1. Pb2GeSi5 (space group P3m1): HSE formation energy 0.33 eV per atom
2. SrCaAg6 (space group Pmm2): PET-OMat-S (machine-learned potential) formation energy -0.22 eV per atom
3. Sc6C3Se2 (space group C2/m): r²SCAN formation energy -1.18 eV per atom
4. Dy2Rh3Ge5 (space group Ibam): r²SCAN formation energy -0.84 eV per atom
5. La3ScS6 (space group P3m1): HSE formation energy -2.21 eV per atom
6. MgTi3Ir4 (space group R-3m): r²SCAN formation energy -0.85 eV per atom
7. La6Ru3Bi (space group P2_1/m): r²SCAN formation energy -0.45 eV per atom
8. V2O5 (space group P4_2/mbc): r²SCAN+U formation energy -2.27 eV per atom [experiment: V2O5 (Pmmn): formation enthalpy -1550 kJ/mol (298 K, Kubaschewski thermochemical tables)]
9. La2CoNi3Ge4 (space group P-4m2): r²SCAN formation energy -0.67 eV per atom
10. InSc3N2As2 (space group P3m1): GGA-PBEsol formation energy -0.71 eV per atom
11. Ba3MgGeN4 (space group Pnna): r²SCAN formation energy -0.78 eV per atom
12. BaAg3Si (space group I4mm): GGA-PBEsol formation energy -0.22 eV per atom
13. RbAuThSe3 (space group Cmcm): r²SCAN+rVV10 formation energy -1.47 eV per atom
14. C10H7F2MnO2 (space group P-1): r²SCAN+rVV10 formation energy -0.30 eV per atom
15. IrAuIn3 (space group P2): r²SCAN formation energy -0.18 eV per atom
16. PtIn2Te2Se2 (space group P3m1): r²SCAN+rVV10 formation energy -0.54 eV per atom